How well do first-principles methods describe NaCl-type YbSe?

### Formation energy
| source | value | notes |
|---|---|---|
| lab | -443.9 kJ/mol, or -2.3004 eV/atom | formation enthalpy, 298 K |
| lab | -443.9 kJ/mol, or -2.3 eV/atom | formation enthalpy, 298 K, mean of second and third law, EuSe thermal functions used, Knudsen weight loss |
| vdW-DF3-opt2 | -1.991 eV/atom | calculated |
| DFT (PBE) | -1.928 eV/atom | calculated |
| hybrid DFT (HSE06) | -2.162 eV/atom | calculated |
| DFT-LDA | -2.042 eV/atom | calculated |
| PBE0 | -2.184 eV/atom | calculated |
| PBE+D3 | -2.01 eV/atom | calculated |
| DFT (r2SCAN) | -2.258 eV/atom | calculated |
| AM05 | -1.945 eV/atom | calculated |
| DFT (PBEsol) | -1.991 eV/atom | calculated |
| HSEsol | -2.214 eV/atom | calculated |
| RPBE | -1.834 eV/atom | calculated |
| HSE06, corrected for spin-orbit coupling | -2.13 eV/atom | calculated |
| revPBE | -1.857 eV/atom | calculated |
| r2SCAN-L | -2.129 eV/atom | calculated |

### Band gap
| source | value | notes |
|---|---|---|
| lab | 1.35 eV | lower end of a quoted experimental range |
| lab | 1.45 eV | upper end of a quoted experimental range |
| r2SCAN+rVV10 | 0.00 eV | calculated |
| HSE06+D3 | 0.93 eV | calculated |
| DFT (PBE) | 0.00 eV | calculated |
| HLE17, on the r2SCAN+rVV10 structure | 1.09 eV | calculated |
| hybrid DFT (HSE06) | 1.11 eV | calculated |
| DFT-LDA | 0.00 eV | calculated |
| DFT (PBEsol) | 0.00 eV | calculated |
| OFR2 | 0.00 eV | calculated |
| optB86b-vdW | 0.00 eV | calculated |
| optB88-vdW | 0.00 eV | calculated |
| vdW-DF3-opt2 | 0.00 eV | calculated |
| SCAN | 0.00 eV | calculated |
| PBE0 | 1.95 eV | calculated |
| HISS, on the r2SCAN+rVV10 structure | 1.29 eV | calculated |

### Lattice constant a
| source | value | notes |
|---|---|---|
| lab | 5.93 Å | - |
| lab | 5.932 Å | NaCl type, 298 K |
| lab | 5.932 Å | diffraction |
| lab | 5.933 Å | B1 |
| revPBE+D3 | 5.73 Å | calculated |
| vdW-DF2 | 6.043 Å | calculated |
| revPBE | 5.929 Å | calculated |
| DFT (r2SCAN) | 5.823 Å | calculated |
| DFT (PBEsol) | 5.722 Å | calculated |
| DFT (PBE) | 5.85 Å | calculated |
| B3LYP | 6.046 Å | calculated |
| HSEsol | 5.88 Å | calculated |
| vdW-DF3-opt2 | 5.781 Å | calculated |
| LAK | 5.912 Å | calculated |
| r2SCAN+D3 | 5.779 Å | calculated |
| PBE0 | 5.962 Å | calculated |
| DFT-LDA | 5.65 Å | calculated |
| hybrid DFT (HSE06) | 5.962 Å | calculated |